First-principles data

Task: estimate the OFR2 result for RhNiSi4 (R-3m).
Answer: cell volume per atom 14.0 Å³/atom

Q: What does SCAN0 give for K2MgH4 (I4/mmm)?
A: The cell volume per atom is 15.3 Å³/atom.
In the lab, K2MgH4 (I4/mmm) shows a volume of 15.82 Å³/atom (diffraction).

Task: estimate the PET-MAD-S 1.6 (machine-learned potential) result for perovskite LaScO3 (+2.4% uniaxial deformation along [010]).
Answer: cell volume per atom 13.4 Å³/atom
As measured, unstrained LaScO3 (Pnma) has a volume of 13.31 Å³/atom (diffraction).

Q: What does DFT (r2SCAN) give for K2BaCdP2 (Pmc21)?
A: The cell volume per atom is 28.8 Å³/atom.

Q: What does DFT (r2SCAN) give for La2Sc2O5 (Imma)?
A: The cell volume per atom is 14.6 Å³/atom.

Q: What does DFT (r2SCAN) give for TiIr8 (I4/mmm)?
A: The cell volume per atom is 14.3 Å³/atom.

Task: estimate the DFT-PBEsol result for RuNi4Pd (P4/mmm).
Answer: cell volume per atom 11.6 Å³/atom

Q: What does r2SCAN+rVV10 give for C12H10HgSe2 (P2_1/c)?
A: The cell volume per atom is 11.4 Å³/atom.

Q: What does PET-OMAD-S (machine-learned potential) give for ordered BeZnS1.25Se0.75 (R3m)?
A: The cell volume per atom is 17.8 Å³/atom.

Task: estimate the DFT (r2SCAN) result for wurtzite AlN (P6_3mc) (-2% uniaxial deformation along [0001]).
Answer: cell volume per atom 10.3 Å³/atom
Measurements on unstrained AlN (P63mc) find a volume of 10.43 Å³/atom (diffraction).

Q: What does Stillinger-Weber (force field) give for ordered ZnS0.25Te0.75 (R3m)?
A: The cell volume per atom is 26.1 Å³/atom.

Task: estimate the DFT-PBEsol result for Ag12NiIn3 (P4/mmm) (-1.2% uniaxial deformation along [001]).
Answer: cell volume per atom 17.0 Å³/atom

Q: What does DFT-PBEsol give for Mn2Fe5Pd (Imm2) (remark: not the ground state)?
A: The cell volume per atom is 10.8 Å³/atom.

Task: estimate the DFT (r2SCAN) result for AgHg2GaSeS3 (Cm).
Answer: cell volume per atom 24.5 Å³/atom

Task: estimate the DFT (r2SCAN) result for Mg4Pd5Au4 (I4/m).
Answer: cell volume per atom 16.2 Å³/atom

Task: estimate the DFT (r2SCAN) result for SrCuSn3 (I4mm).
Answer: cell volume per atom 25.9 Å³/atom

Q: What does r2SCAN+rVV10 give for La4SiTe2Se (P2/m)?
A: The cell volume per atom is 31.6 Å³/atom.

Q: What does hybrid DFT (HSE06) give for stannite Cu2HgGeS4 (I-42m) (+1% uniaxial deformation along [100])?
A: The cell volume per atom is 20.2 Å³/atom.
When unstrained Cu2HgGeS4 (I-42m) is measured, the volume is 19.84 Å³/atom (diffraction).

Q: What does DFT (r2SCAN) give for SrInO2(NO2) (Pmmn)?
A: The cell volume per atom is 13.0 Å³/atom.

Q: What does PET-OMat-S (machine-learned potential) give for Zr2NiAl (Pmm2)?
A: The cell volume per atom is 18.1 Å³/atom.

Task: estimate the r2SCAN+SOC result for Nb5Mo3 (P4/mmm) (3 GPa).
Answer: cell volume per atom 16.8 Å³/atom

Task: estimate the DFT (r2SCAN) result for Co6PtCu (Fm-3m).
Answer: cell volume per atom 11.6 Å³/atom

Task: estimate the DFT (r2SCAN) result for HfSiC2 (Cm).
Answer: cell volume per atom 12.9 Å³/atom

Q: What does DFT (r2SCAN) give for Ti4WIr3 (I4/mmm)?
A: The cell volume per atom is 15.0 Å³/atom.